KLiY2O4 (Cmcm, orthorhombic) / r²SCAN / n-type DOS effective mass 0.94 m0 / N_c at 300 K 2.3e+19 cm⁻³ / E_CB2 − E_CB1 0.10 eV / m_h 3.6 m0 / valence band DOS mass 6.9 m0 / valence band effective density of states N_v at 300 K 4.6e+20 cm⁻³
La2Pd3Ag (Pnma, orthorhombic) / r²SCAN / enthalpy of formation -0.7 eV atom⁻¹
HfV2S3Se3 (P3m1, trigonal) / HSE06+D3(BJ) / magnetization M 0.2 μ_B/atom
tetragonal perovskite SrSnO3, -2.4% [110] uniaxial strain / GGA-PBEsol / mean atomic volume 13 Å³/atom [observed: unstrained SrSnO3 (Pnma): volume 13.07 Å³/atom (diffraction)]
Be2AsN3 (Cmc21) / r²SCAN / mean atomic volume 9 Å³/atom
K2Bi2SeS3 (P1, triclinic) / r2SCAN+rVV10 shifted to the HSE06 gap / calculated absorption edge offset above E_g 0.19 eV / direct absorption onset at α = 10 μm⁻¹ 2.45 eV / direct optical absorption coefficient α at λ = 589 nm 1.5 per μm / ideal solar cell efficiency for a 0.5 μm thick absorber with direct absorption only 18.4 %
AgInTeS (Cc), electrons / HSE06 + spin-orbit coupling / S (900 K, doping 1e+18 cm⁻³) -380 μV K⁻¹ / S (900 K, doping 1e+19 cm⁻³) -195 μV K⁻¹ / S (900 K, doping 1e+20 cm⁻³) -69 μV K⁻¹
Cu(111) on HfO2(001) (baddeleyite structure) / r2SCAN+rVV10 with HSE06 band edges / Schottky barrier height for electrons 1.74 eV